DFT results

| Compound | Space group | System | measured | Functional | Cell volume per atom [Å³/atom] |
|---|---|---|---|---|---|
| BaMg31Ru32P32 | No. 8 | no spin | - | r²SCAN | 14.8 |
| Fe3Co3Ga2 | No. 38 | - | - | r²SCAN | 12.1 |
| TiAgZnAl | Pmmm | - | - | LDA | 14.9 |
| BaPtGaSn2 | No. 107 | - | - | MS-B86bl | 25.2 |
| Nb2RuPd | P4/mmm | - | - | r²SCAN | 16.0 |
| La4BiTe3 | No. 65 | - | - | r2SCAN+rVV10 | 34.4 |
| LiIrSe2 | No. 164 | at 4 GPa | - | r2SCANh | 17.1 |
| Ag2Nb4O7(SeO3)4 | P-1 | - | - | r²SCAN | 14.5 |
| FeRuRh2 | No. 139 | - | - | r²SCAN | 13.4 |
| Sc3FeRh4 | No. 123 | - | - | r²SCAN | 15.7 |
| Sc8AsPBi6 | Immm | - | - | PET-MAD-S 1.6 (machine-learned potential) | 25.2 |
| Mo3W5 | No. 25 | - | - | PET-OMAD-S (machine-learned potential) | 15.8 |
| Ba2CuSi | No. 160 | - | - | r²SCAN | 37.3 |
| Al6NPAs4 | Pm | - | - | GFN1-xTB (tight binding) | 19.7 |
| AuScSnTe3 | No. 11 | - | - | r2SCAN+rVV10 | 27.8 |
| Rb3CuBr5 | No. 97 | - | - | r2SCAN+U+rVV10 | 33.8 |
| B3AlSb4 | No. 38 | - | - | r²SCAN | 21.0 |
| CoCrSe3 | No. 36 | - | - | r²SCAN | 18.4 |
| MnAu9Cu2 | No. 123 | at 15 GPa | - | PET-OMat-S (machine-learned potential) | 15.3 |
| InGaSSe2 | No. 9 | - | - | vdW-DF3-opt1 | 25.4 |
| BiXeF9 | P-1 | - | - | r2SCAN+rVV10 | 15.0 |
| Rb2CoPt2Se4 | No. 12 | - | - | r2SCAN+rVV10 | 26.2 |
| Lu2W3O12 | Pbcn | - | - | r²SCAN | 20.2 |
| Sr3Cu2In7 | R-3m | - | - | r²SCAN | 25.5 |
| C6H4PbS2 | No. 14 | - | volume = 13.05 Å³/atom (293 K, diffraction) | r2SCAN+rVV10 | 12.8 |
| BiNbO3 | No. 51 | - | - | r2SCAN+rVV10 | 16.5 |
| V2Ga3Al4 | No. 12 | - | - | r²SCAN | 14.7 |
| V3CrCoB4 | Cm | - | - | r²SCAN | 8.9 |
| PtAuSn4 | P4/mmm | - | - | r²SCAN | 24.0 |
| Li2PbMgCl6 | R3 | - | - | r²SCAN | 22.7 |
| CsTaSiS5 | No. 2 | - | - | r2SCAN+rVV10 | 25.4 |
| MoW3Se12 | No. 148 | - | - | PET-OMAD-S (machine-learned potential) | 21.7 |